DFT results

TASK gives KTaO3 in Pm-3m a calculated lowest direct bandgap of 3.809 eV. In experiments on KTaO3 (Pm-3m), the smallest direct gap is 4.35 eV (single crystal, spectroscopic ellipsometry).

HSEsol predicts that a nanosheet of indium sulfide (InS) in P63/mmc (number of layers: 3) has a calculated lowest direct bandgap of 1.988 eV. As measured, bulk InS (β, orthorhombic) has a smallest direct gap of 2.58 eV.

PBE0 gives LiCdPS4 in I-4 (on the lattice of LiZnPS4) a calculated lowest direct bandgap of 4.902 eV.

DFT-PBEsol predicts that Al3PSb2 in I-4m2 (sheared by +3.38% between the [001] and [100] axes) has a calculated lowest direct bandgap of 0.714 eV.

PBE0 gives rock-salt BaTe in Fm-3m a calculated lowest direct bandgap of 3.289 eV.

PBE+D4 predicts that gallium aluminum nitride (GaAl3N4) in P-4m2 (ε_[001] = +3%, uniaxial) has a calculated lowest direct bandgap of 3.273 eV. Experimentally, Al0.75Ga0.25N (alloy, wurtzite, P63mc) has a band gap of 5.25 eV (film, 300 K, deep-UV photoluminescence).

HSE06@PBE predicts that Li2CN2 in I4/mmm (sheared by +3.6% between the [100] and [001] axes) has a calculated lowest direct bandgap of 4.846 eV.

PBE0@PBE predicts that tetragonal SrC2 in I4/mmm (ε_[110] = -2%, uniaxial) has a calculated lowest direct bandgap of 4.405 eV.

GW (G₀W₀@PBEsol) predicts that hafnium nickel germanide (HfNiGe) in F-43m (-1.2% (001) biaxial strain) has a calculated lowest direct bandgap of 1.853 eV.

GLLB-SC gives zinc telluride (ZnTe) a calculated lowest direct bandgap of 2.107 eV. When it is measured, the band gap is 2.25 eV (zinc blende).

DFT-PBEsol predicts that calcium beryllium nitride (Ca2BeN2) in I4/mmm has a calculated lowest direct bandgap of 1.073 eV.

MS2 predicts that half-Heusler TiNiSn in F-43m (pressurized to 2.5 GPa) has a calculated lowest direct bandgap of 1.300 eV.

vdW-DF-C09 gives rubidium lanthanum sulfide (RbLaS2) in R-3m (in the KLaS2 lattice) a calculated lowest direct bandgap of 2.541 eV.

HSE06@PBE gives the (110) surface of zinc-blende InP in F-43m (6.3 Å film) a calculated lowest direct bandgap of 1.783 eV. In experiments on bulk InP (F-43m), the band gap is 1.34 eV (298 K).

HSE06@PBE gives SnGeS2Se2 in Pm a calculated lowest direct bandgap of 0.968 eV.

GW (G₀W₀@PBE) gives orthorhombic SiS2 in Ibam (-1.2% biaxial strain in the (100) plane) a calculated lowest direct bandgap of 4.723 eV.